DFT results

When Mg2Ga (P-62m) is calculated with PBE, the calculated E_gap is 0.00 eV.

When Cd on the Al site (Cd_{Al}) in intermetallic NiAl₂ (P3̄m1) (with 25% cadmium) is calculated with r2SCAN, the a-axis length is 2.818 angstrom, the lattice constant c is 6.287 angstrom, the average bond length at the dopant site (3 nearest neighbors) is 2.742 angstrom and the volumetric strain based on volume per atom is 7.480 %.

When Ac3IrPt2Sn3 (P-62m) is calculated with r2SCAN, the net spin moment is 0.00 μB/atom.

We ran HSE06 on mercury manganese sulfide (HgMnS₂) (R3m) and found that its calculated E_gap is 1.63 eV.

We ran r2SCAN on Ga₂AlAs₂Sb (P3m1) and found that its calculated gap between the highest occupied and lowest unoccupied levels is 0.121 eV.

We ran PBE on IrSi₃BP₄ (P1) and found that its mass density is 4.82 g/cm³, its energy above the lowest-energy combination of other phases is 19 meV per atom and its cohesive energy of the solid is 5.03 eV/atom.

We ran PBEsol on CsAgF5 (P21) and found that its heat of formation is -1.52 eV/atom.

When α-nickel monosulfide (P6₃/mmc) (-2.4% [11̄00] uniaxial strain, lateral dimensions fixed) is calculated with r2SCAN (remark: doubtful), the Fermi velocity averaged over the Fermi surface is 3.228 10⁵ m/s.

We ran PBE on ordered HfSn₀.₅Ge₀.₅O₄ (Cmmm) ((001)-plane biaxial strain: +0.5%) and found that its reciprocal of the direction-averaged inverse hole effective mass is 1.769 m_e.

We ran HSE06 on terbium scandium tantalum oxide (TbScTa₂O₈) (P2) (remark: 4f levels left out) and found that its calculated minimum direct energy gap is 5.92 eV.

When TlCuThTeSe2 (Cmcm) is calculated with DD-r2SCANH with spin-orbit coupling, the calculated E_gap is 2.19 eV.

We ran PBEsol on CsCl-type LiAg (Pm3̄m) (remark: doubtful) and found that its Fermi velocity averaged over the Fermi surface is 9.963 10⁵ m/s.

When hcp Li (P63/mmc) is calculated with vdW-DF-C09, the atomic volume is 20.3 Å^3/atom. Measurements on it find a volume of 21.34 Å³/atom (78 K, diffraction).

We ran PBE on MgScO(BO₃) (C2/m) and found that its heat of formation is -2.92 eV/atom.

When ordered Rb₀.₅K₀.₅Br₃ (P2/m) is calculated with r2SCAN, the net spin moment is 0.00 μB/atom.

When ThAsS (P4/nmm) is calculated with LDA, the heat of formation is -1.65 eV/atom.